PET-OMAD-S (machine-learned potential) run on wurtzite ZnTe finished: bulk modulus = 48 GPa; vs experimental value: ZnTe (F-43m): bulk modulus = 51 GPa
r²SCAN run on zinc-blende GaAs (F4̄3m) finished: density = 5.28 g/cm³, energy above competing phases = -454 meV/atom, cohesive energy = 3.31 eV/atom; vs experimental value: density = 5307 kg/m³, or 5.307 g/cm³ (cubic, single crystal), cohesive energy = 3.18 eV per atom
r²SCAN run on PbGa2O4 (Ama2) finished: formation energy = -1.85 eV/atom
PBEsol run on Sr₄H₄Br₃Cl (I4mm) finished: mean electron effective mass = 0.51 m_e
PBEsol+DMFT at 600 K with a fixed double counting, paramagnetic run on Th₂MnAl₄ (Cmcm), double counting: fixed, kelvin: 600 finished: paramagnet's gap by DMFT = 0.0 eV, paramagnet's largest lasting local moment along one axis by DMFT = 3.4 μB, largest instantaneous local moment along one axis by DMFT = 3.57 μB
PET-OMAD-S+D3(BJ) (machine-learned potential) run on 6H-CdI₂ (P3m1), nanosheet, thickness of 3 layers finished: cleavage energy = 0.37 J/m2
r²SCAN run on CuGa₂Se₃Cl (Cm) finished: electronic permittivity by r2SCAN = 6.53
PBEsol run on GaAlP₂ (P3m1), uniaxial strain ε = +2% along [0001] finished: bulk modulus = 81 GPa
r²SCAN run on ThCoSn (P6̄2m) finished: resistivity at 300 K of a square wire 8 nm wide in r2SCAN = 56.7 μΩ cm
r²SCAN run on CaIrGe₂ (Cmcm) finished: volume = 20.0 Å³/atom
AM05 run on stishovite (SiO₂), uniaxially strained by -3.6% along [110], zero transverse strain finished: hole mass (harmonic mean over directions) = 1.157 m_e
r²SCAN run on ErMgRuH₆ (F4̄3m) (remark: 4f moments left out) finished: net magnetic moment = 0.00 μB/atom
PBEsol run on Fe₂CoNi₂ (I4/mmm), substitutional Ga on the Ni site, 1-in-10 replacement finished: substitution energy = -0.92 eV
r²SCAN run on TcSi (Pm3̄m) finished: net magnetic moment = 0.00 μB/atom
r²SCAN run on Sc₂FeBeSi (C2/m) finished: volume = 15.9 Å³/atom
PBEsol run on LaSbCN₂ (P2₁/m) finished: net magnetic moment = 0.00 μB/atom
r2SCAN+D4 run on (HClO)(BrClO) (P2₁) finished: net magnetic moment = 0.00 μB/atom
r²SCAN run on Cm3NiPd2 (Pnma) finished: density = 12.60 g/cm³, energy above competing phases = 11 meV/atom, cohesive energy = 4.67 eV/atom, states at Fermi level = 0.62 per eV per atom
r²SCAN run on BaRu2Ge2 (Fddd) finished: net magnetic moment = 0.00 μB/atom
r2SCAN+U run on Mn₂GeO₄ (I4̄2d) finished: density = 4.44 g/cm³; vs experimental value: Mn2GeO4 (δ, Sr2PbO4 type, Pbam): density = 5.68 g/cm³ (X-ray density)
r²SCAN run on BeH₂ (P3₁21) finished: mean electron effective mass = 0.60 m_e
r2SCAN+rVV10 run on CsCl-type CsBr (Pm-3m) finished: bulk modulus = 18 GPa; vs experimental value: bulk modulus = 15.5 GPa (CsCl type)
DD-r2SCANH with spin-orbit coupling run on CuGaBr₄ (P4̄2c) finished: calculated band gap = 4.31 eV
PET-MAD run on PaOsSb (F4̄3m) finished: rise of pressure for each kelvin at fixed volume and 300 K by a learned potential = 3.22 MPa/K